DFT results

1. orthorhombic Ba2In2O5: QSGW with the vertex quasiparticle band gap from QSGW including vertex corrections 3.66 eV, vertex-corrected QSGW direct band gap 3.66 eV; vs expt.: optical gap 2.94 eV (at an unstated temperature, by diffuse reflectance spectroscopy, on a polycrystal)
2. K2MgRuH6 (#164): r²SCAN energy separation ΔE to the next valence band 0.00 eV